{"formula": "Ca2LiSiN3", "sg": "P21/c, monoclinic", "xc": "r²SCAN", "remark": "without LO-TO splitting", "highest Γ-point phonon frequency [cm^-1]": 935}
{"formula": "GdSnC", "sg": "P4/nmm", "case": "on the lattice of GdSnO", "xc": "r²SCAN", "remark": "without LO-TO splitting", "highest Γ-point phonon frequency [cm^-1]": 451}
{"formula": "AlIn3P3Sb", "sg": "R3m, rhombohedral", "xc": "MACE-MPA-0 (machine-learned potential)", "remark": "without LO-TO splitting", "highest Γ-point phonon frequency [cm^-1]": 334}
{"formula": "La2Cs2SSe3", "sg": "P3m1, trigonal", "case": "under biaxial strain of -0.75% in the (0001) plane", "xc": "r²SCAN", "remark": "without LO-TO splitting", "highest Γ-point phonon frequency [cm^-1]": 236}
{"formula": "C6H6CdN4O4", "sg": "P-1", "xc": "r2SCAN+rVV10", "remark": "without LO-TO splitting", "highest Γ-point phonon frequency [cm^-1]": 3668}
{"formula": "Mn2Mg2S3Se", "sg": "R3m, rhombohedral", "xc": "PET-OMat-S (machine-learned potential)", "remark": "not the ground state; without LO-TO splitting", "highest Γ-point phonon frequency [cm^-1]": 360}
{"formula": "Zn2CaSb2", "sg": "P-3m1, trigonal", "xc": "r2SCAN+rVV10", "remark": "without LO-TO splitting", "highest Γ-point phonon frequency [cm^-1]": 191}
{"formula": "CsRbH2Cl4", "sg": "I422", "xc": "PBEsol", "remark": "without LO-TO splitting", "highest Γ-point phonon frequency [cm^-1]": 1017}
{"formula": "VCuAu2", "sg": "I-4m2", "xc": "PBEsol", "remark": "not the ground state; without LO-TO splitting", "highest Γ-point phonon frequency [cm^-1]": 205}
{"formula": "Cr2MnSe6", "sg": "C2/m, monoclinic", "xc": "r2SCAN+rVV10", "remark": "without LO-TO splitting", "highest Γ-point phonon frequency [cm^-1]": 281}
{"formula": "alpha-tin(II) pyrophosphate", "xc": "r²SCAN", "remark": "has imaginary modes; without LO-TO splitting", "highest Γ-point phonon frequency [cm^-1]": 1163}
{"formula": "CrB-type tantalum monoboride", "case": "ε_[001] = -0.75%, uniaxial", "xc": "HSE06", "remark": "without LO-TO splitting", "highest Γ-point phonon frequency [cm^-1]": 630}
{"formula": "Fe3MoSi2", "sg": "P4/mmm, tetragonal", "case": "ε_[001] = +0.8%, uniaxial", "xc": "HISS", "remark": "without LO-TO splitting", "highest Γ-point phonon frequency [cm^-1]": 494}
{"formula": "spinel silicon nitride", "case": "under biaxial strain of +1% in the (111) plane", "lab value": "unstrained Si3N4 (P63/m): highest zone-centre phonon = 1047 cm⁻¹ (Raman)", "xc": "non-SCC DFTB (tight binding)", "remark": "without LO-TO splitting", "highest Γ-point phonon frequency [cm^-1]": 780}
{"formula": "MnCrTa2", "sg": "P4/mmm, tetragonal", "xc": "BEEF-vdW", "remark": "without LO-TO splitting", "highest Γ-point phonon frequency [cm^-1]": 300}
{"formula": "Cu3RhSc4", "sg": "P4/mmm, tetragonal", "xc": "MACE-MPA-0 (machine-learned potential)", "remark": "without LO-TO splitting", "highest Γ-point phonon frequency [cm^-1]": 200}